strontium palladium arsenide SrPd₆As₂ [P4/mmm, tetragonal]
functional: r2SCAN
shear modulus: 23.2 GPa
Young's modulus: 63.5 GPa
Poisson ratio: 0.37
density: 9.05 g/cm³
hydrostatic bulk modulus: 79.1 GPa
universal anisotropy index: 9.1

strontium tin selenide SrSn₂Se₄ [Fdd2, orthorhombic]
functional: vdW-DF-cx
remark: it relaxed far from the starting structure
lattice constant a: 20.826 Å
lattice constant b: 21.041 Å
lattice constant c: 14.836 Å
expt.: a = 21.892, b = 21.893, c = 13.547 Å (293 K, diffraction, on the paper's own axes)

sodium manganese titanium telluride Na₃MnTi₂Te₆ [C2/m, monoclinic]
functional: r2SCAN+rVV10
energy above hull: 19 meV/atom
cohesive energy: 3.55 eV/atom
density: 5.08 g/cm³
formation energy with spin-orbit coupling: -0.895 eV/atom

Ru2IrSi3 [P4/mmm]
functional: MACE-MPA-0 (machine-learned potential)
shear modulus (Hill average): 83.12 GPa
Young's modulus (Hill average): 228.5 GPa
elastic constant C11: 445.2 GPa
elastic constant C12: 227.5 GPa
elastic constant C13: 225.4 GPa
elastic constant C33: 485.7 GPa